First-principles data

rhombohedral RbGeP [R3m]
functional: GGA-PBEsol
volume: 26.3 Å³/atom

monoclinic Cr4Nb2Ge3C3 [C2/c]
functional: r²SCAN
volume: 12.4 Å³/atom

orthorhombic AgYSrSTe2 [Cmcm]
functional: HSE
volume: 27.9 Å³/atom

orthorhombic Ag2Ni3Ca [Cmmm]
functional: r²SCAN
volume: 16.0 Å³/atom

cubic InCoSc2 [Fm-3m]
functional: r²SCAN
volume: 19.4 Å³/atom

monoclinic GaIn3TeSeS2 [Pm], (2,2) superlattice
functional: GGA-PBEsol
volume: 25.1 Å³/atom

ScGaN2 [P3m1]
functional: r²SCAN
volume: 11.7 Å³/atom

rhombohedral PF3 [R3m]
functional: HSE06+D3
volume: 18.7 Å³/atom

hexagonal VSi2
functional: SevenNet-l3i5 (machine-learned potential)
volume: 12.8 Å³/atom
observed: volume = 12.82 Å³/atom (diffraction)

tetragonal Ga5Mn2Ti [I4/mmm]
functional: r²SCAN
volume: 14.5 Å³/atom

rhombohedral Pt2RbO3 [R-3m]
functional: r²SCAN
volume: 17.4 Å³/atom

H-form P4O10
functional: revPBE+D3
volume: 14.2 Å³/atom
observed: volume = 14.48 Å³/atom (diffraction)